## Sn4TeS3 [Pm], holes
HSE06 + SOC results
maximum PF/τ at 300 K: 6.1 ×10¹⁰ W/(m K² s)
maximum PF/τ at 600 K: 12 ×10¹⁰ W/(m K² s)
maximum PF/τ at 900 K: 17 ×10¹⁰ W/(m K² s)

## tetragonal MgFeP [P4/nmm]
DFT-r2SCAN results
ΔHf: -0.53 eV per atom

## tetragonal Ba2Zn4Ga3Sn [P-4m2]
DFT-r2SCAN results
real part of the relative permittivity at 633 nm: -0.34
imaginary permittivity ε″ at 633 nm: 18

## triclinic MgFeP2O7 [P-1]
r²SCAN+U and HSE06 results
ε(0): 7.1

## AgRhSe2 [R-3m]
rSCAN results
electronic density of states near the Fermi level (within about 0.2 eV): 0.172 states/eV per atom
⟨vF⟩: 2.225 10⁵ m/s

## α-Ti [P63/mmc], at 300 K
DFT-r2SCAN results
third-order force as a percentage of the second-order force for classical thermal displacements: 15
percentage contribution of four-phonon processes to the scattering of heat-carrying phonons: 5
wave-like tunneling share of κL in percent: 1

## orthorhombic Pd7Se4 [P21212], calculated at 300 K
DFT-r2SCAN results
median MFP of heat-carrying phonons: 15 nm
v_median of heat-carrying phonons: 1.7 km/s
median phonon lifetime (heat-carrying modes): 7.3 ps

## tetragonal Sr2MgAg4Ge3 [P-4m2]
DFT-r2SCAN results
magnitude of the Mg quadrupole coupling constant: 2.84 MHz
frequency of the uppermost Mg NQR line: 0.851 MHz

## rhombohedral Ca2CoIr3 [R-3m]
DFT-r2SCAN results
reflectivity for light of wavelength 450 nm: 64 %
reflectivity for light of wavelength 550 nm: 66 %
reflectivity for light of wavelength 633 nm: 65 %
reflectivity for light of wavelength 650 nm: 66 %

## tetragonal Fe2NbGa [P4/mmm]
DFT-r2SCAN results
worst-axis ρ0λ: 31.7 ×10⁻¹⁶ Ω m²

## FeSi-type RuSi [P213]
DFT-HSE06 results
calculated max. energy gap near EF: 0.756 eV
calculated HOMO-LUMO gap: 0.756 eV
observed: band gap = 0.31 eV (activated resistivity)

## Ag6Al [R-3]
DFT-r2SCAN results
abs. cross section per particle volume (small sphere in water, 400–700 nm): 31 μm²/μm³
abs. cross section per particle volume (small sphere in water, 700–1350 nm): 1.0 μm²/μm³